First-principles data

Calculations on tetragonal Cl$_{4}$Cs$_{2}$F$_{2}$Ru (I4/mmm) with r2SCAN+rVV10 yield a Néel transition temperature of 0.64 K, a mean-field ordering temperature of 1.7 K, a Weiss temperature of -4.4 K, a magnon bandwidth of 0.79 meV and a maximum magnon velocity v$_{max}$ of 0.59 km s⁻¹.

Calculations on MnPd3O8 (R-3m) with r²SCAN yield a Néel transition temperature of 48 K, a mean-field ordering temperature of 65 K, a Weiss temperature of -65 K, a magnon bandwidth of 11 meV, a maximum magnon velocity v$_{max}$ of 8.0 km s⁻¹ and a lowest magnon propagation speed of 4.3 km s⁻¹.

With r²SCAN, we obtain for tetragonal CrCuNi$_{2}$ (P4/mmm) a Néel transition temperature of 1390 K, a mean-field ordering temperature of 2130 K, a Weiss temperature of -2430 K, a magnon bandwidth of 473 meV and a maximum magnon velocity v$_{max}$ of 150 km s⁻¹.

With r2SCAN+U, we obtain for olivine lithium cobalt arsenate a Néel transition temperature of 28 K, a mean-field ordering temperature of 43 K, a Weiss temperature of -56 K, a magnon bandwidth of 9.0 meV, a maximum magnon velocity v$_{max}$ of 3.0 km s⁻¹ and a lowest magnon propagation speed of 2.2 km s⁻¹.

With r²SCAN, we obtain for triclinic N$_{7}$Ru$_{2}$Sr$_{5}$ (P$\bar{1}$) a Néel transition temperature of 59 K, a mean-field ordering temperature of 194 K and a Weiss temperature of -68 K.

With r²SCAN, we obtain for tetragonal FeHf$_{2}$Ru (P4/mmm) a Néel transition temperature of 335 K, a mean-field ordering temperature of 416 K, a Weiss temperature of 47 K, a magnon bandwidth of 277 meV, a maximum magnon velocity v$_{max}$ of 69 km s⁻¹ and a lowest magnon propagation speed of 49 km s⁻¹.

With r²SCAN, we obtain for tetragonal AuCaF$_{4}$ (I4/mcm) a Néel transition temperature of 18 K, a mean-field ordering temperature of 27 K, a Weiss temperature of -28 K, a magnon bandwidth of 14 meV, a maximum magnon velocity v$_{max}$ of 12 km s⁻¹ and a lowest magnon propagation speed of 5.9 km s⁻¹.

With r²SCAN, we obtain for hexagonal Al$_{3}$Co$_{2}$PtZr$_{3}$ (P$\bar{6}$2m) a Néel transition temperature of 329 K and a mean-field ordering temperature of 465 K.

With r²SCAN, we obtain for MnInTiTe₃ (P2₁/m) (remark: With all its spins parallel, the crystal lies 31 meV per spin above this order in r2SCAN+rVV10, which is far less than in the model. So its spins don't follow the model, and none of these values can be relied on) a Néel transition temperature of 170 K, a mean-field ordering temperature of 528 K and a Weiss temperature of -305 K.

Calculations on trigonal NiO$_{6}$RuSb (P$\bar{3}$1c) with r²SCAN yield a Néel transition temperature of 40 K, a mean-field ordering temperature of 117 K and a Weiss temperature of -330 K.

Calculations on monoclinic Mn$_{2}$PaS$_{6}$Tl$_{3}$ (C2/m) with r²SCAN yield a Néel transition temperature of 20 K, a mean-field ordering temperature of 49 K, a Weiss temperature of -65 K, a magnon bandwidth of 5.2 meV and a maximum magnon velocity v$_{max}$ of 3.4 km s⁻¹.

Calculations on Sc2CoGaC (P4/mmm) with r²SCAN yield a Néel transition temperature of 340 K, a mean-field ordering temperature of 547 K and a magnon bandwidth of 336 meV.

With r2SCAN+U, we obtain for triclinic MgMo$_{2}$O$_{10}$P$_{2}$ (P$\bar{1}$) a Néel transition temperature of 63 K, a mean-field ordering temperature of 140 K, a Weiss temperature of 54 K, a magnon bandwidth of 101 meV, a maximum magnon velocity v$_{max}$ of 6.0 km s⁻¹ and a lowest magnon propagation speed of 1.8 km s⁻¹.

With r2SCAN+U, we obtain for trigonal F$_{6}$FeNaNi (P$\bar{3}$1c) a Néel transition temperature of 3.9 K, a mean-field ordering temperature of 6.7 K, a Weiss temperature of 3.6 K, a magnon bandwidth of 2.3 meV, a maximum magnon velocity v$_{max}$ of 0.10 km s⁻¹ and a lowest magnon propagation speed of 0.07 km s⁻¹.

With r2SCAN+U, we obtain for triclinic CuO$_{10}$U$_{3}$ (P$\bar{1}$) a Néel transition temperature of 9.3 K, a mean-field ordering temperature of 19 K, a Weiss temperature of 7.2 K, a magnon bandwidth of 16 meV, a maximum magnon velocity v$_{max}$ of 5.2 km s⁻¹ and a lowest magnon propagation speed of 0.32 km s⁻¹.

Calculations on orthorhombic Ca$_{2}$MnN$_{4}$W (Pmn2$_{1}$) with r²SCAN yield a Néel transition temperature of 87 K, a mean-field ordering temperature of 176 K, a Weiss temperature of -272 K and a magnon bandwidth of 23 meV.

With r²SCAN, we obtain for double perovskite strontium copper tungstate a Néel transition temperature of 34 K, a mean-field ordering temperature of 74 K, a Weiss temperature of -89 K, a magnon bandwidth of 46 meV and a maximum magnon velocity v$_{max}$ of 37 km s⁻¹. When it is measured, the Néel temperature is 24 K (by muon spin rotation, on a polycrystal) and the Curie-Weiss temperature is -116 K.